Simulation summary

AgCuSe2 (P2_1/c); DFT-HSE06; calculated E_g^dir: 1.21 eV; calculated E_gap with SO coupling: 0.84 eV
TlGdTi2O6 (Pmn2_1); DFT-HSE06; calculated E_g^dir: 1.18 eV; calculated E_gap with SO coupling: 1.16 eV
HgSn2Br6 (C2/m); DFT-HSE06; calculated E_g^dir: 2.90 eV; calculated E_gap with SO coupling: 2.62 eV; calculated direct band gap with SOC: 2.88 eV
TbScGe2O7 (C2); DFT-HSE06 (remark: 4f levels left out); calculated E_g^dir: 5.87 eV
inverse spinel NiFe2O4 (Imma); r2SCAN+U; calculated E_g^dir: 2.35 eV
Na2UO2Cl4 (C2/m); r2SCAN+rVV10; calculated E_g^dir: 2.56 eV; calculated E_gap with SO coupling: 2.31 eV
Ca3In2O6 (Pmc2_1); DFT-HSE06; calculated E_g^dir: 3.81 eV; calculated E_gap with SO coupling: 3.82 eV
C5H6N4O (P2_1/c); r2SCAN+rVV10; calculated E_g^dir: 2.61 eV
Fr2Pt3S4 (Fmmm); DFT-HSE06; calculated E_g^dir: 2.76 eV; calculated E_gap with SO coupling: 2.59 eV; calculated direct band gap with SOC: 2.73 eV
CsErZnTe3 (Cmcm), at the r2SCAN+rVV10 geometry; G₀W₀@r2SCAN (remark: 4f levels left out); calculated E_g^dir: 2.74 eV; vs measured: band gap 2.12 eV (orthorhombic, approximate)
Tl2Ca2Pb2Mg3Ge4Se16 (I-42d); DFT-HSE06; calculated E_g^dir: 2.40 eV; ρ: 5.29 g cm⁻³; E_compound − E_competing phases: 30 meV per atom
CsAuO2 (Cmcm); DFT-HSE06; calculated E_g^dir: 3.65 eV; calculated E_gap with SO coupling: 3.36 eV; calculated direct band gap with SOC: 3.69 eV
Cs2PtF6 (P-3m1); DFT-HSE06; calculated E_g^dir: 4.98 eV
CmVO4 (I4_1/amd); DFT-HSE06; calculated E_g^dir: 4.21 eV; calculated E_gap with SO coupling: 3.49 eV
Zn2SnS4 (I-4); r2SCANh; calculated E_g^dir: 2.61 eV; calculated E_gap with SO coupling: 2.59 eV; ρ: 4.01 g cm⁻³; E_compound − E_competing phases: 42 meV per atom
LiNb3O8 (Cmcm); DFT-HSE06; calculated E_g^dir: 4.20 eV; calculated E_gap with SO coupling: 4.15 eV; vs measured: LiNb3O8 (P21/c): band gap 3.71 eV (powder, diffuse reflectance), band gap 3.76 eV (powder, diffuse reflectance)
Pb2P2Se6 (P2_1/c); DFT-HSE06; calculated E_g^dir: 2.42 eV; calculated E_gap with SO coupling: 2.05 eV; calculated direct band gap with SOC: 2.15 eV; vs measured: band gap 1.88 eV (monoclinic, indirect)
CsNpGe2Br8 (R-3); DFT-HSE06; calculated E_g^dir: 3.12 eV
HoMoO4F (P21/c); DFT-HSE06 (remark: 4f levels left out); calculated E_g^dir: 5.38 eV
KGdCuO3 (C2/m); DFT-r2SCAN; calculated E_g^dir: 1.25 eV
phenakite-type Be2GeO4; DFT-HSE06; calculated E_g^dir: 6.15 eV
ScGaO3 (Pnma); DFT-r2SCAN; calculated E_g^dir: 5.20 eV
δ-Lu4Hf3O12; DFT-HSE06; calculated E_g^dir: 6.04 eV
Li5Br4Cl (P3m1); DFT-HSE06; calculated E_g^dir: 6.10 eV; calculated E_gap with SO coupling: 5.92 eV; calculated direct band gap with SOC: 5.92 eV
CrRh3O6 (P21/c); DFT-HSE06; calculated E_g^dir: 2.46 eV; ρ: 7.59 g cm⁻³
HfZrON2 (I4mm); DFT-HSE06; calculated E_g^dir: 3.19 eV; calculated E_gap with SO coupling: 2.85 eV; calculated direct band gap with SOC: 3.12 eV
fergusonite LuNbO4 (C2/c); DFT-HSE06; calculated E_g^dir: 5.32 eV
ZnS (P3m1); DFT-HSE06; calculated E_g^dir: 3.39 eV; calculated E_gap with SO coupling: 3.37 eV; vs measured: ZnS (cubic, F-43m): band gap 3.68 eV (298 K); ZnS (β, F-43m): band gap 3.6 eV (0 K)
UCl3F (C2/m); DFT-HSE06; calculated E_g^dir: 3.12 eV
KPb2AcCl8 (Pmmm); DFT-HSE06; calculated E_g^dir: 4.36 eV; calculated E_gap with SO coupling: 3.90 eV; calculated direct band gap with SOC: 3.90 eV
KInCr2O8 (R-3); DFT-HSE06; calculated E_g^dir: 4.11 eV; calculated E_gap with SO coupling: 4.05 eV
SrCoF6 (R-3); r2SCAN+U; calculated E_g^dir: 2.25 eV